Li3MnBr6 in P21/c by r²SCAN+U+rVV10 -> net spin moment 0.40 μB per atom
CuPN$_{2}$(100)/GeSe(100) by r²SCAN+rVV10 -> minimum interfacial distance 1.86 Å
SrMgZn$_{2}$Ga$_{2}$ in P$\bar{3}$m1, constrained to the SrMgAg$_{2}$Ga$_{2}$ lattice by LDA -> N(E) within ~0.2 eV of E$_{F}$ 0.433 states/eV per atom
Mg$_{2}$CoIr$_{5}$B$_{2}$ in P4/mbm by r²SCAN (remark: metallic, and in good metals electrons carry most of the heat) -> K/G 2.29, longitudinal elastic wave velocity (v$_{l}$) 5.14 km/s, transverse sound velocity 2.70 km/s, average elastic wave velocity v$_{m}$ 3.02 km/s, Debye temp. 385 K, amorphous limit of the lattice thermal conductivity 1.1 W/mK
PbAcO2F in P21/m by r²SCAN -> electron effective mass for density of states calculations 0.88 m0, conduction-band effective DOS at 300 K 2.1e+19 per cm³, energy separation between the two lowest conduction bands 0.19 eV, hole effective mass 1.6 m0, density-of-states mass m$_{d}$* for holes 1.8 m0, effective valence band density of states (300 K) 6.3e+19 per cm³
beta-Si3N4 in P63/m, (0001) surface, ending in Si3N4 over Si3N4, from the bulk band edges by HSE -> surface ionization potential 6.72 eV
Cd7ZnTe8 in F-43m, Li on Cd's site, site 24g at 0.0 0.25 0.25 by r²SCAN+rVV10 with HSE06 band edges -> (0/-) acceptor level above the valence band 0.08 eV, (0/-) acceptor level below the conduction band 1.53 eV
ScFeAl$_{2}$ in Cmcm, spins antiparallel between neighbouring (001) planes by optPBE-vdW (remark: doubtful: it includes the strain energy of another functional's geometry) -> ΔE relative to the FM-initialized calculation -0.17 meV per Fe atom
Ca5P4 in Cmce by r²SCAN -> d$_{NN}$(P–P) 2.28 Å, nearest-neighbour bond length d(Ca–P) 2.87 Å
ZnSnSbAs in Cc, O on Sb's site by r²SCAN+rVV10 with HSE06 band edges -> zero-phonon line for electron capture in charge state +1 0.27 eV, lattice reorganization energy λ (e⁻ capture, initial q = +1) 0.24 eV, ⟨ħω⟩ (e⁻ capture, initial q = +1) 13 meV, lower-bound estimate of the Huang–Rhys parameter S for electron trapping in charge state +1 19.1, classical electron capture barrier for charge state +1 0.00 eV
ordered MgS$_{0.25}$Te$_{0.75}$ in Cm, -1% biaxial strain parallel to (001) by PBEsol+D3(BJ) -> average volume per atom 29.0 A^3/atom
La$_{2}$ScNiIr$_{2}$Sn$_{3}$ in Amm2 by r²SCAN -> La 5d electron count per atom (filled states) 2.3, lanthanum 5d band centre (filled states only, Fermi level at zero) -2.71 eV, La 4f electron count per atom (filled states) 0.2, lanthanum 4f band centre (filled states only, Fermi level at zero) -1.82 eV, Sc 3d electron count per atom (filled states) 1.7, scandium 3d band centre (filled states only, Fermi level at zero) -2.43 eV
TaRhGe in Pnma by HSE06 + spin-orbit coupling -> σ$_{aa}$/τ at zero doping and T = 300 K 40 ×10¹⁸ per Ω m s, σ$_{aa}$/τ at zero doping and T = 600 K 43 ×10¹⁸ per Ω m s, σ$_{aa}$/τ at zero doping and T = 900 K 46 ×10¹⁸ per Ω m s, relaxation-time-normalized electrical conductivity of the undoped crystal parallel to the b axis at 300 K 59 ×10¹⁸ per Ω m s, relaxation-time-normalized electrical conductivity of the undoped crystal parallel to the b axis at 600 K 67 ×10¹⁸ per Ω m s, relaxation-time-normalized electrical conductivity of the undoped crystal parallel to the b axis at 900 K 75 ×10¹⁸ per Ω m s
Ca$_{2}$BN$_{2}$Cl in Pnma by HSE -> calculated minimum direct band gap 4.60 eV, calculated E$_{g}$ (with SOC) 4.56 eV; vs experimental value: band gap 3.99 eV (powder, diffuse reflectance)
Zn$_{2}$CdTe$_{3}$ in Cmc2$_{1}$ by HSE -> E$_{f}$ -0.60 eV/atom
CsVH2Cl8 in C2/m by r²SCAN+rVV10 -> ΔE$_{hull}$ 33 meV/atom, cohesion energy 2.99 eV/atom, density 2.57 g/cm³